Simulation summary

Compound  Space group  Case  Method  Remark  Result  experimental value
Ga2GeS  No. 122  at 300 K  r2SCAN meta-GGA  -  lattice thermal conductivity κL 9.3 W/mK; κ_lat without phonon-isotope scattering 9.5 W/mK; lattice contribution to the thermal conductivity with 100 nm grains 4.6 W/mK; phonon thermal diffusivity Dph 5.4 mm²/s; ρc_v 1.73 MJ/(m³ K); specific-heat-weighted anharmonic phonon linewidth in percent of frequency 1.6  -
NdYbS3  No. 63  at 300 K  r2SCAN meta-GGA  -  lattice thermal conductivity κL 2.6 W/mK; κ_lat without phonon-isotope scattering 2.7 W/mK; lattice contribution to the thermal conductivity with 100 nm grains 1.9 W/mK; phonon thermal diffusivity Dph 1.6 mm²/s; ρc_v 1.66 MJ/(m³ K); specific-heat-weighted anharmonic phonon linewidth in percent of frequency 1.9  -
Na3AuO2  No. 136  at 300 K  r2SCAN meta-GGA  -  lattice thermal conductivity κL in the a direction 2.8 W/mK; lattice thermal conductivity κl in the b direction 2.8 W/mK; lattice thermal conductivity along the c axis 3.4 W/mK  -
rutile GeO2  P42/mnm  at 300 K  r2SCAN meta-GGA  -  lattice thermal conductivity κL 47 W/mK; κ_lat without phonon-isotope scattering 49 W/mK; lattice contribution to the thermal conductivity with 100 nm grains 26 W/mK; phonon thermal diffusivity Dph 15 mm²/s; ρc_v 3.01 MJ/(m³ K); specific-heat-weighted anharmonic phonon linewidth in percent of frequency 0.85  GeO2 (P42/mnm): thermal conductivity = 52.9 W/(m K) (film, 1100 nm, along c, 300 K, time-domain thermoreflectance)
delta-zinc chloride  -  at 300 K  r2SCAN+rVV10  -  lattice thermal conductivity κL in the a direction 0.95 W/mK; lattice thermal conductivity κl in the b direction 0.79 W/mK; lattice thermal conductivity along the c axis 1.1 W/mK  -
Ba3LaScS6  R-3c  at 600 K  r2SCAN+rVV10  -  lattice thermal conductivity κL in the a direction 0.99 W/mK; lattice thermal conductivity κl in the b direction 0.99 W/mK; lattice thermal conductivity along the c axis 1.4 W/mK  -
AgTaWO6  R3  at 300 K  r2SCAN meta-GGA  -  lattice thermal conductivity κL 4.6 W/mK; κ_lat without phonon-isotope scattering 4.6 W/mK; lattice contribution to the thermal conductivity with 100 nm grains 4.1 W/mK; phonon thermal diffusivity Dph 1.8 mm²/s; ρc_v 2.51 MJ/(m³ K); specific-heat-weighted anharmonic phonon linewidth in percent of frequency 3.0  -
La2Zn2SbAsO2  No. 99  at 600 K  r2SCAN meta-GGA  -  lattice thermal conductivity κL 2.2 W/mK; κ_lat without phonon-isotope scattering 2.2 W/mK; lattice contribution to the thermal conductivity with 100 nm grains 1.7 W/mK; phonon thermal diffusivity Dph 1.1 mm²/s; ρc_v 2.00 MJ/(m³ K); specific-heat-weighted anharmonic phonon linewidth in percent of frequency 5.5  -
yttrium oxyfluoride (YOF)  No. 61  at 600 K  r2SCAN meta-GGA  -  lattice thermal conductivity κL 2.7 W/mK; κ_lat without phonon-isotope scattering 2.8 W/mK; lattice contribution to the thermal conductivity with 100 nm grains 2.5 W/mK; phonon thermal diffusivity Dph 0.92 mm²/s; ρc_v 3.00 MJ/(m³ K); specific-heat-weighted anharmonic phonon linewidth in percent of frequency 6.8  -
Ca3CoRhO6  No. 2  at 300 K  r2SCAN+U  -  lattice thermal conductivity κL in the a direction 2.1 W/mK; lattice thermal conductivity κl in the b direction 1.9 W/mK; lattice thermal conductivity along the c axis 1.8 W/mK  -
α-praseodymium metaborate  -  at 300 K  r2SCAN meta-GGA  -  lattice thermal conductivity κL 6.1 W/mK; κ_lat without phonon-isotope scattering 6.2 W/mK; lattice contribution to the thermal conductivity with 100 nm grains 4.8 W/mK; phonon thermal diffusivity Dph 2.7 mm²/s; ρc_v 2.29 MJ/(m³ K); specific-heat-weighted anharmonic phonon linewidth in percent of frequency 1.5  -
Ta6S  C2/c  at 300 K  r2SCAN meta-GGA  metallic, and in good metals electrons carry most of the heat; the lattice part leaves out scattering by electrons, so may be too high  lattice thermal conductivity κL in the a direction 6.9 W/mK; lattice thermal conductivity κl in the b direction 7.8 W/mK; lattice thermal conductivity along the c axis 5.8 W/mK  -